Calculated properties

compound & symmetry & system & experiment & theory & remark & result \\
\hline
Ag2 Pd3 Y3 & P6$_3$/mcm & - & - & DFT (r2SCAN) & - & hyperbolic bandwidth 0.00 eV; mean imaginary dielectric constant ε₂ due to interband transitions at wavelengths of 800 to 2500 nm 45 \\
calcium ferrite-type strontium scandate & - & Sr$_{\mathrm{Sc}}$, on the 4c site with fractional coordinates (0.07, 0.25, 0.39) & - & r2SCAN with HSE06 band edges & further charges may be stable & ε(-/0) − E$_v$ 1.02 eV; E$_c$ − ε(-/0) 4.13 eV \\
Co3Ge & P63/mmc & double counting: fixed, bands: pbesol, kelvin: 600 & - & PBEsol+DMFT at 600 K with a fixed double counting, paramagnetic & - & gap in the paramagnetic DMFT spectral function 0.0 eV; ratio of the DMFT effective mass to the band mass 1.86; DMFT-calculated electronic heat capacity coefficient per f.u. 29.0 mJ/(mol K²); largest long-time local moment (z component, paramagnetic DMFT) 0.51 μ_B; largest DMFT instantaneous on-site magnetic moment (z component) 1.50 μ_B \\
Co1 Hf1 P1 & P$\bar{6}$2m & constrained to the NbCoP lattice & - & hybrid DFT (HSE06) & - & calculated E$_{gap}$ 0.0 eV \\
ZnTiN2 & I-42d & - & - & DFT (r2SCAN) & - & phonon frequency ω of the mode with the highest Raman intensity 623 1/cm; percentage of the total Raman spectral area in the strongest line 37; Raman scattering efficiency of the most intense mode 980 ×10⁻⁹ per cm per sr; spectrally integrated Raman efficiency (all bands) 2600 ×10⁻⁹ per cm per sr; orientationally averaged clamped-ion permittivity 7.40 \\
Ac1 Ce1 K2 Te4 & P2/m & - & - & r2SCAN+rVV10 & - & hull distance 4 meV per atom; atomisation energy per atom 4.21 eV atom⁻¹; density ρ 5.05 g/cm3; formation energy per atom including spin-orbit coupling -1.701 eV atom⁻¹ \\
Ge1 Ti3 & I$\bar{4}$ & - & - & DFT (r2SCAN) & - & density ρ 5.36 g/cm3; decomposition energy (negative if stable) 15 meV per atom; atomisation energy per atom 4.96 eV atom⁻¹; density of states at the Fermi energy 0.82 per eV per atom \\
Eu1 O16 Pt2 S4 & C2/m & - & - & hybrid DFT (HSE06) & - & calculated direct gap E$_g$^dir 0.17 eV \\
rutile (titanium dioxide) & - & V$_{\mathrm{O}}$-V$_{\mathrm{O}}$ complex & - & hybrid DFT (HSE06) & sensitive to the host's soft mode; shallow levels aren't counted & lowest stable charge state 0 e \\
Ba2CuNpS5 & Cmc21 & - & - & r2SCAN+rVV10 & - & formation energy -1.8 eV atom⁻¹ \\
chalcopyrite cadmium silicon phosphide & - & - & formation enthalpy -108.8 kJ/mol & DFT (r2SCAN) & - & formation energy -0.3 eV atom⁻¹ \\
As4 Si1 Sn1 Zn2 & I$\bar{4}$ & C$_{\mathrm{As}}$, growth conditions most conducive to defect formation & - & r2SCAN with HSE06 band edges & - & formation energy ΔE$_f$ with the Fermi level at the center of the bandgap 2.25 eV \\
Ag1 Cl6 Mn1 Sn1 Tl1 & R3 & - & - & DFT (LDA) & - & mean atomic volume 24 Å³ per atom \\
In4 Ra1 Se7 & Pc & temperature: 150 & - & Boltzmann equation in r2SCAN & - & κ$_l$,avg (150 K, phonon BTE, r2SCAN) 0.40 W/m-K; lattice thermal conductivity along the least conductive direction at 150 K (BTE, r2SCAN) 0.32 W/m-K; lattice thermal conductivity anisotropy ratio κ$_{max}$/κ$_{min}$ at 150 K (BTE, r2SCAN) 1.52; average frequency-normalised phonon linewidth at 150 K (Boltzmann transport, r2SCAN) 2.41 %; fraction of the phonon thermal conductivity carried by interband tunneling at 150 K (r2SCAN BTE) 23.22 % \\
ilmenite iron(II) titanate & - & - & formation enthalpy -1237 kJ/mol (298 K, Kubaschewski's thermochemical tables) & DFT-PBEsol & - & formation energy -2.3 eV atom⁻¹ \\
Cd3Si on amorphous ZrO2 & - & - & - & DFT (r2SCAN) & a learned potential made the glass; this method failed a lab check: effective work function on HfO₂ & effective work function of the metal on the dielectric 3.955 eV \\
K2 Ni1 Se4 V1 & Fddd & - & - & r2SCAN+SOC & - & Ni orbital moment for magnetization along the b axis 0.040 μ_B; V orbital moment for magnetization along the b axis 0.004 μ_B; Ni orbital magnetic moment (spin quantization axis along a) 0.038 μ_B; V orbital magnetic moment (spin quantization axis along a) -0.011 μ_B \\
Ag2 La1 Sc1 & P4/mmm & - & - & DFT (r2SCAN) & metallic, and in good metals electrons carry most of the heat & bulk-to-shear modulus ratio 2.74; v$_l$ 3.76 km s⁻¹; transverse speed of sound 1.86 km s⁻¹; average sound speed v$_{avg}$ 2.09 km s⁻¹; Debye temperature (Θ$_D$) 218 K; theoretical minimum κ$_L$ 0.51 W/m-K \\
YScO$_3$ (100) on top of YNiSb (110) & - & - & - & r2SCAN+rVV10 & - & work of separation per unit area 1.23 J/m2; closest atomic contact across the interface 2.06 angstrom; interfacial dipole energy -0.53 eV \\
Cu2 Mn1 Pt5 & I4/mmm & - & - & r2SCAN+SOC & - & MCA constant 5.16 MJ/m³; E$_{MAE}$ 3.7 meV per magnetic atom; anisotropy field B$_a$ 23 T; magnetic hardness parameter √(K/(μ₀M_s²)) 4.61; theoretical maximum energy product 61 kJ/m³; μ₀M_spin 0.55 T \\
Bi2 Ga2 In7 & C2/m & - & - & DFT (r2SCAN) & elastically unstable & elastic constant C$_{46}$ -3.5 GPa \\
Mg1 Sr8 & I4/mmm & - & - & DFT (r2SCAN) & - & logarithmic volume derivative of the magnetic moment 0.09; bulk modulus 12.9 GPa \\
TiAl$_3$ (101) on top of NbO$_2$ (101) & - & - & - & r2SCAN+rVV10 & - & closest atomic contact across the interface 1.77 angstrom; interfacial dipole energy 0.889 eV \\
Fe5 Ru4 Si3 & Imm2 & - & - & optPBE-vdW & - & net magnetization 1.0 Bohr magnetons per atom \\
Cs2KAg2Br7 & I4/mmm & - & - & r2SCAN+rVV10 & - & daylight transmission at 10 nm thickness 91 %; hyperbolic bandwidth 0.50 eV; mean imaginary dielectric constant ε₂ due to interband transitions at wavelengths of 800 to 2500 nm 5.4 \\
Pd6 Si1 Sr2 & R$\bar{3}$m & - & - & DFT (r2SCAN) & - & mean imaginary dielectric constant ε₂ due to interband transitions at wavelengths of 800 to 2500 nm 26 \\
Cl8 Fe2 Na1 & C2/m & - & - & hybrid DFT (HSE06) & - & largest absolute integrated magnetization in any Fe atomic sphere 3.87 μ_B; largest absolute integrated magnetization in any Cl atomic sphere 0.21 μ_B \\
InGaAs$_2$ (100) [zincblende (110)]/monoclinic Ga$_2$O$_3$ (100) heterojunction, lattice match 2 & - & - & - & r2SCAN+rVV10 with HSE06 band edges & - & valence-band edge of the film above that of the substrate 2.91 eV; conduction-band edge of the film above that of the substrate -0.696 eV \\
TiN (100) on top of Bi (01$\bar{1}$2) & - & - & - & r2SCAN+rVV10 & - & work of separation per unit area 0.809 J/m2; closest atomic contact across the interface 3.18 angstrom; contact potential across the interface -1.25 eV \\
H2 K2 O5 Ru1 & P2$_1$2$_1$2$_1$ & - & - & DFT (r2SCAN) & - & T$_N$ 4.4 K; magnetic ordering temperature in the mean-field approximation 6.0 K; Curie–Weiss θ -0.53 K; spin-wave bandwidth 2.2 meV; spin-wave velocity along the fastest direction 0.58 km s⁻¹ \\
Cr3Ir & Pm-3n & - & a = 4.668 Å (A15) & BEEF-vdW & - & a-axis lattice constant 4.697 angstrom \\
F8 I1 K2 Rb1 & I$\bar{4}$m2 & - & - & DFT (r2SCAN) & - & m*$_{DOS}$ (electrons) 3.2 mₑ; effective conduction band density of states (300 K) 1.5e+20 cm⁻³; E$_{CB2}$ − E$_{CB1}$ 0.10 eV; hole effective mass 11 mₑ; valence band DOS mass 14 mₑ; N$_V$ (300 K) 1.3e+21 cm⁻³ \\